HSE06 + spin-orbit coupling run on Ga2TeSe2 (Cc), electrons finished: highest power factor over relaxation time (300 K) = 17 ×10¹⁰ W/(m K² s), highest power factor over relaxation time (600 K) = 44 ×10¹⁰ W/(m K² s), highest power factor over relaxation time (900 K) = 68 ×10¹⁰ W/(m K² s)
GW (G₀W₀@r2SCAN) run on orthorhombic cesium tetrahydroaluminate finished: calculated least direct gap = 8.23 eV, quasiparticle weight at valence top = 0.79, quasiparticle weight at conduction bottom = 0.85, calculated band gap with spin-orbit coupling = 8.17 eV, calculated least direct gap with spin-orbit coupling = 8.23 eV
r2SCAN run on Gd2S3-type Y2O3 (Pnma) finished: distance to the next valence band = 0.00 eV
r2SCAN with HSE06 band edges run on thallous formate (Pnna), interstitial copper atom (remark: further charges may be stable) finished: zero phonon line (hole capture at charge -1) = 3.01 eV, relaxation energy (hole capture at charge -1) = 1.32 eV, emission peak if radiative (hole capture at charge -1) = 1.69 eV, emission width at 300 K (hole capture at charge -1) = 0.65 eV
r2SCAN run on HfVGe (101) (I4/mmm), half a plane of Hf termination above V finished: work function = 3.72 eV
r2SCAN+rVV10 run on BaAg2GeTeS3 (P1) (remark: without LO-TO splitting) finished: top optical phonon = 386 cm⁻¹
r2SCAN run on Mg4AuBi (Pmc2_1) finished: absorption of a small sphere in water (400 to 700 nm) = 12 μm²/μm³, absorption of a small sphere in water (700 to 1350 nm) = 4.8 μm²/μm³
BLYP run on full-Heusler Mn2VGa finished: energy of formation = -0.13 eV per atom
r2SCAN+rVV10 run on β-W (110)/Cu3Ge (100) finished: work of separation = 4.41 J/m², shortest distance across = 2.49 Å, contact potential = -0.83 eV
DD-r2SCANH with spin-orbit coupling run on Au2O(SeO3)2 (Pba2) finished: excess of the least direct gap over the band gap by DD-r2SCANH = 0.01 eV
HSE06 run on RbPbBr2Cl (I4/mcm) finished: calculated band gap = 2.82 eV
LDA run on A15 Mo3Al finished: volume = 14.6 Å³ per atom
r2SCAN shifted to the HSE06 gap run on NaSn2F5 (P42/nbc) finished: refractive index at long wavelengths = 1.70, electronic permittivity = 2.90, refractive index at 589 nm = 1.75, birefringence at long wavelengths = 0.043, birefringence at 589 nm = 0.055, Abbe number = 23
r2SCAN+U run on ScMoO4 (Pbcn), at 300 K finished: lattice thermal conductivity (a) = 6.2 W/(m K), lattice thermal conductivity (b) = 7.0 W/(m K), lattice thermal conductivity (c) = 6.3 W/(m K)
HSE06 run on Rb3K2AuBi2 (R-3m) finished: calculated band gap = 0.89 eV
r2SCAN run on Cr3AlC2 (P6_3/mmc) finished: density = 5.26 g/cm³, energy above competing phases = 34 meV/atom, cohesive energy = 4.94 eV/atom, states at Fermi level = 0.59 per eV per atom
HSE06 run on FrHgBr2Cl (P4/mmm) finished: calculated band gap with spin-orbit coupling = 0.00 eV
r2SCAN+rVV10 run on Fm-3m Co2MnSn(111) on Fm-3m Pt(111) finished: work of separation = 4.70 J/m², shortest distance across = 2.46 Å, contact potential = -1.68 eV
r2SCAN run on LaFeGeSi (P2_1/m) finished: nearest neighbours (Fe–Si) = 2.34 Å, nearest neighbours (Fe–Ge) = 2.47 Å, nearest neighbours (La–Si) = 3.06 Å
r2SCAN run on LaRhGa (Pnma) finished: absorption of a small sphere in water (400 to 700 nm) = 14 μm²/μm³, absorption of a small sphere in water (700 to 1350 nm) = 5.3 μm²/μm³
r2SCAN run on TiTa2B4 (Immm) finished: plasma frequency = 4.45 eV, rms Fermi velocity = 6.56 ×10⁵ m/s, resistivity times mean free path = 17.5 ×10⁻¹⁶ Ω m², lowest plasma frequency = 4.26 eV, highest plasma frequency = 4.76 eV, resistivity times mean free path along best axis = 15.1 ×10⁻¹⁶ Ω m²
r2SCAN+SOC run on L10 iron platinum (P4/mmm), on the lattice of RuPt finished: density of states within about 0.2 eV of the Fermi level = 0.614 states/eV per atom, largest spin moment on one atom = 3.259 μB, largest orbital moment on one atom, in size = 0.065 μB [observed: FePt (P4/mmm): ordered moment 2.8 μB (for Fe, by neutron diffraction, on a bulk sample)]
optB88-vdW run on Ta2Sn2S7Se (P3m1), neutral Ta-on-Sn antisite (site 2 of 2), 48-atom cell finished: density of states within about 0.4 eV of the Fermi level = 0.362 states/eV per atom
r2SCAN+rVV10 run on BaAgAuBi2 (P2_1/m) finished: nearest neighbours (Ag–Bi) = 2.81 Å, nearest neighbours (Au–Bi) = 2.89 Å, nearest neighbours (Ba–Au) = 3.38 Å